Simulation summary

Task: estimate the r2SCAN result for Sr$_2$CuFeO$_3$S (P4/nmm, #129).
Answer: u$_{rms}$,∥c(O, 298 K) 0.091 angstrom, √⟨u_⊥c²⟩ of O at 298 K 0.087 angstrom, u$_{rms}$,∥c(S, 298 K) 0.091 angstrom and √⟨u_⊥c²⟩ of S at 298 K 0.086 angstrom

Task: estimate the HSE06 result for the (001) La$_5$P$_4$S surface (I4/mmm, #139) (14.9-Å-thick slab).
Answer: work function φ 3.16 eV

Q: What does PBEsol give for wolframite-type InNbO$_4$?
A: The formation energy per atom is -2.35 eV per atom.

Task: estimate the r2SCAN result for Zr$_2$Ti$_2$GeSi (P4mm, #99).
Answer: net spin moment 0.27 μB per atom

Q: What does HSE06 give for TiTaWCo (F$\bar{4}$3m, #216)?
A: The atomic volume is 14.9 Å³/atom.

Task: estimate the r2SCAN result for Ag$_3$Sc$_3$ZrSe$_8$ (R$\bar{3}$m, #166).
Answer: electric field gradient V$_{zz}$ at Ag -1.55 ×10²¹ V/m², asymmetry parameter of the electric field gradient at Ag 0.24, electric field gradient V$_{zz}$ at Sc 0.198 ×10²¹ V/m², asymmetry parameter of the electric field gradient at Sc 0.89, Sc quadrupolar coupling magnitude 1.05 MHz and highest nuclear quadrupole resonance frequency of scandium 0.206 MHz

Q: What does HSE06 give for Na$_4$Sn$_3$GeP$_4$ (P3m1, #156)?
A: The calculated band gap E$_g$ is 1.01 eV.

Q: What does r2SCAN give for Sr2SnO(PO4)2 (C2/c)?
A: The shear elastic modulus is 47.6 GPa, the elastic modulus is 124 GPa, the negative ratio of transverse to axial strain is 0.30, the crystallographic density D$_x$ is 4.68 g/cm³, the B is 102 GPa and the universal anisotropy index A^U is 1.1.

Q: What does HSE06 + SOC give for free carriers (electrons) in Ag$_2$Zn$_2$TeO$_6$ (C2/m, #12)?
A: The thermoelectric power at 600 K and a carrier density of 1e+18 cm⁻³ is -475 uV/K, the thermoelectric power at 600 K and a carrier density of 1e+19 cm⁻³ is -280 uV/K and the thermoelectric power at 600 K and a carrier density of 1e+20 cm⁻³ is -112 uV/K.

Q: What does r2SCAN give for Ni$_3$PtAl$_4$ (P4/mmm, #123)?
A: The partial DOS of Ni 3d states at E$_F$ per eV and Ni atom is 0.44, the partial DOS of Pt 5d states at E$_F$ per eV and Pt atom is 0.40 and the partial DOS of Al 3p states at E$_F$ per eV and Al atom is 0.24.

Task: estimate the r2SCAN+rVV10 result for Tl$_3$BiTe (P2$_1$/m, #11).
Answer: formation energy per atom -0.18 eV per atom

Q: What does r2SCAN give for Te substituting for I in RaBiO2I (Cmcm) (1 in 8)?
A: The net spin magnetic moment per cell is 1 Bohr magnetons.

Task: estimate the r2SCAN+rVV10 result for NbSeO$_4$ (Pmm2, #25).
Answer: largest local moment 0.13 Bohr magnetons, μ$_{0M}$ 0.00 T and FM stabilisation energy against the most favourable competing order -29 meV per magnetic atom

Q: What does r2SCAN give for Y$_4$NiSe$_3$ (Cmmm, #65)?
A: The stiffness matrix element C$_{44}$ is 30.8 GPa, the stiffness matrix element C$_{55}$ is 64.4 GPa and the stiffness matrix element C$_{66}$ is 36.1 GPa.

Task: estimate the r2SCAN with HSE06 band edges result for a S vacancy in BaBiBS$_4$ (C2/m, #12) (most favourable growth environment for this defect, position 4i, (x, y, z) = (0.34, 0, 0.95)).
Answer: E$_{form}$ at the VBM (q = +2) -2.04 eV, E$_{form}$ at the VBM (q = +1) -0.20 eV, E$_{form}$ at the VBM (q = 0) 1.44 eV, E$_{form}$ at the VBM (q = -1) 3.44 eV and E$_{form}$ at the VBM (q = -2) 4.97 eV

Q: What does r2SCAN give for Zr substituting for Si in melt-quenched amorphous Si$_{0.4}$N$_{0.4}$O$_{0.2}$ (site-averaged) (remark: the same calculation in HSE06 failed its lab check in oxides; a learned potential made the glass)?
A: The E(+/0) - E$_{VBM}$ is -0.01 eV and the E(0/-) - E$_{VBM}$ is 2.97 eV.

Q: What does r2SCAN+D3(BJ)-ATM+SOC give for Hg3As2Cl2 (P-1)?
A: The electron band mass is 0.29 m_e.

Q: What does r2SCAN+rVV10 give for C20H18 (P-1)?
A: The E_above_hull is 206 meV per atom, the cohesive energy is 5.11 eV per atom and the crystallographic density D$_x$ is 1.28 g/cm³.

Q: What does r2SCAN give for Ac3Pt4Si2 (C2/m)?
A: The hyperbolic window width is 0.00 eV and the mean imaginary part of the interband dielectric function from 800 to 2500 nm is 39.

Measurements on HfGeTe (P4/nmm) find a volume of 21.22 Å³/atom (diffraction).
Task: estimate the r2SCAN+rVV10 result for HfGeTe (P4/nmm, #129).
Answer: atomic volume 21.1 Å³/atom

Task: estimate the mBJ result for a neutral Fr vacancy in FrLuO2 (P63/mmc) (32-atom cell) (remark: doubtful: the cell's symmetry or starting geometry may have kept it from a lower structure).
Answer: net spin magnetic moment per cell 1 Bohr magnetons and highest spin magnetic moment among all atomic sites 0.079 Bohr magnetons

Task: estimate the r2SCAN result for Ta$_4$Ir$_2$N (Fd$\bar{3}$m, #227).
Answer: electric field gradient V$_{zz}$ at N 0.62 ×10²¹ V/m², asymmetry parameter of the electric field gradient at N 0.00, N quadrupolar coupling magnitude 0.306 MHz and highest nuclear quadrupole resonance frequency of nitrogen 0.230 MHz

Q: What does an independent-particle absorption spectrum (r2SCAN, shifted to HSE06's gap) give for Ga5As5H5I2BrCl2 (Pmn21)?
A: The calculated absorption onset relative to the band gap is 0.30 eV, the birefringence value (Δn) at λ = 589 nm is 0.310 and the refractive index n (λ = 589 nm) is 2.46.

Experimentally, MnCO3 (R-3c) has a density of 3.7 g/cm³ (rhombohedral, single crystal).
Task: estimate the HSE06 result for calcite-type MnCO3.
Answer: calculated minimum direct band gap 5.66 eV, crystallographic density D$_x$ 3.68 g/cm³ and E$_{hull}$ (compound itself excluded from the hull) -159 meV per atom

Task: estimate the r2SCAN result for CaSc$_3$Zr$_2$N$_6$ (C2/m, #12).
Answer: ε$_2$ at 0.5 eV excluding the intraband (Drude) term 3.0, ε$_2$ at 0.75 eV excluding the intraband (Drude) term 2.8, ε$_2$ at 1 eV excluding the intraband (Drude) term 1.1, ε$_2$ at 1.25 eV excluding the intraband (Drude) term 0.42, ε$_2$ at 1.5 eV excluding the intraband (Drude) term 0.24 and ε$_2$ at 2 eV excluding the intraband (Drude) term 0.37

Q: What does HSE06 + SOC give for La$_2$Zn$_6$Ge$_3$ (P$\bar{6}$2m, #189)?
A: The thermoelectric power of the undoped crystal at 300 K with density-of-states scattering is 11 uV/K, the thermoelectric power of the undoped crystal at 600 K with density-of-states scattering is 12 uV/K and the thermoelectric power of the undoped crystal at 900 K with density-of-states scattering is 10 uV/K.

Task: estimate the r2SCAN with HSE06 band edges result for interstitial H in BeP$_2$ (C2/c, #15) (in the growth environment that most promotes this defect).
Answer: formation energy (E$_F$ = E$_g$/2) 2.01 eV

Q: What does r2SCAN+rVV10 give for a disordered solid solution of CuAl$_{0.25}$Ga$_{0.75}$Te$_2$ (I$\bar{4}$2d, #122)?
A: The atomic volume is 26.9 Å³/atom.

Task: estimate the r2SCAN result for Sc$_4$Ag$_3$Au$_2$ (P$\bar{3}$m1, #164).
Answer: ρλ product along the least favorable axis 19.5 ×10⁻¹⁶ Ω m²

Q: What does r2SCAN+U give for SrMn$_2$F$_6$ (P$\bar{3}$1m, #162)?
A: The m$_h$ (∥ ab) is 6.1 m_e.

Task: estimate the r2SCAN+rVV10 result for C$_8$H$_{11}$FeO$_5$ (P2$_1$/m, #11).
Answer: M$_{tot}$ (monolayer) 0.00 μB per formula unit, layer thickness z$_{max}$ − z$_{min}$ from atomic coordinates 8.59 angstrom, d$_{interlayer}$ (bulk) 7.37 angstrom and minimum interlayer atom–atom distance 2.37 angstrom

Task: estimate the r2SCAN result for MnPaReO$_6$ (P$\bar{3}$1c, #163).
Answer: Curie temperature (Tc) 249 K, T$_{ord}$ (mean field) 339 K, θ$_{CW}$ -195 K and total magnon bandwidth W$_{mag}$ 115 meV